* orthorhombic KSO2Br (space group Pmmn): r²SCAN+rVV10 average volume per atom 21.8 Å³ per atom
* S (space group P3221): r²SCAN+rVV10 average volume per atom 23.8 Å³ per atom; vs measured: S (Fddd): volume 25.78 Å³/atom (diffraction)
* tetragonal Ca2YPd9 (space group P4/mmm): DFT (r2SCAN) average volume per atom 17.1 Å³ per atom
* MnAl2 (space group P4/mmm): hybrid DFT (HSE06) (remark: doubtful) average volume per atom 17.9 Å³ per atom
* monoclinic C6H9N3O2 (space group P21): r²SCAN+rVV10 average volume per atom 8.4 Å³ per atom; vs measured: volume 8.97 Å³/atom (diffraction)
* Zn0.75Ni0.25Cr2O4 (space group Fd-3m), random alloy: r²SCAN+U average volume per atom 10.3 Å³ per atom
* YScCSe (space group P-3m1): DFT-PBEsol average volume per atom 17.7 Å³ per atom
* tetragonal MgCuP (space group P4/nmm): DFT (LDA) average volume per atom 14.4 Å³ per atom
* orthorhombic Nb5Ir7 (space group Pmm2), +1.2% [010] uniaxial strain: CHGNet 0.3.0 (machine-learned potential) average volume per atom 16.1 Å³ per atom
* Y3RuIn (space group Fmmm): DFT (r2SCAN) average volume per atom 25.5 Å³ per atom
* monoclinic Ba5Zn5Ga2 (space group C2/m): DFT (r2SCAN) average volume per atom 33.1 Å³ per atom
* ceria (CeO2), -0.8% (001) biaxial strain: PET-OMat-S (machine-learned potential) average volume per atom 13.4 Å³ per atom; vs measured: unstrained CeO2 (Fm-3m): volume 13.19 Å³/atom (295 K, diffraction)
* orthorhombic La3In5 (space group Cmcm): DFT (r2SCAN) average volume per atom 29.6 Å³ per atom
* rhombohedral NbS2 (space group R-3m), -1.2% (0001) biaxial strain: DFT (LDA) average volume per atom 18.0 Å³ per atom
* Ti5Tl (space group R32): DFT (r2SCAN) average volume per atom 18.0 Å³ per atom
* tetragonal PbS2 (space group I4/mcm): MACE-MPA-0 (machine-learned potential) average volume per atom 24.4 Å³ per atom
* Ru2Rh (space group Cm): DFT (r2SCAN) average volume per atom 13.6 Å³ per atom
* monoclinic ordered GeS0.5Se0.25Te0.25 (space group Cm), P = 2 GPa: MACE-MPA-0 (machine-learned potential) average volume per atom 22.3 Å³ per atom
* rhombohedral MgPdF6 (space group R-3): DFT (r2SCAN) average volume per atom 12.0 Å³ per atom; vs measured: volume 12.06 Å³/atom (diffraction)
* monoclinic Zn2Te3O8 (space group C2/c): hybrid DFT (HSE06) average volume per atom 15.2 Å³ per atom; vs measured: volume 14.82 Å³/atom (diffraction)
* orthorhombic SrO2 (space group Cmcm): DFT-PBEsol average volume per atom 17.1 Å³ per atom; vs measured: SrO2 (I4/mmm): volume 13.76 Å³/atom (diffraction)
* rhombohedral Sn7WO16 (space group R-3): DFT (r2SCAN) average volume per atom 11.1 Å³ per atom
* AgTi3Se6 (space group R-3): DFT (r2SCAN) average volume per atom 22.3 Å³ per atom
* trigonal Ga3NAs2 (space group P3m1): PET-OMat-S (machine-learned potential) average volume per atom 19.6 Å³ per atom
* Y4BiTe3 (space group Cmmm): r²SCAN+rVV10 average volume per atom 29.5 Å³ per atom
* hexagonal CsYS2 (space group P63/mmc): DFT-PBEsol average volume per atom 27.9 Å³ per atom
* monoclinic Cs3Au3Bi2 (space group P21/m): DFT (r2SCAN) average volume per atom 41.9 Å³ per atom
* hexagonal Nb4AlC3 (space group P63/mmc): AM05 average volume per atom 12.7 Å³ per atom
* lithium niobite (LiNbO2), -2% (10-10) biaxial strain: HISS average volume per atom 9.1 Å³ per atom; vs measured: unstrained LiNbO2 (P63/mmc): volume 9.66 Å³/atom (diffraction)
* Ti2Ta2PtC3 (space group P63/mmc): DFT (r2SCAN) average volume per atom 12.2 Å³ per atom
* monoclinic K3AmO4 (space group P2/c): DFT (r2SCAN) average volume per atom 17.6 Å³ per atom
* rhombohedral Si9C (space group R3m): SevenNet-l3i5 (machine-learned potential) average volume per atom 18.5 Å³ per atom